The measured electron affinity of germanium is 1.23 eV.

Tables give the electron affinity of arsenic as 0.80 eV.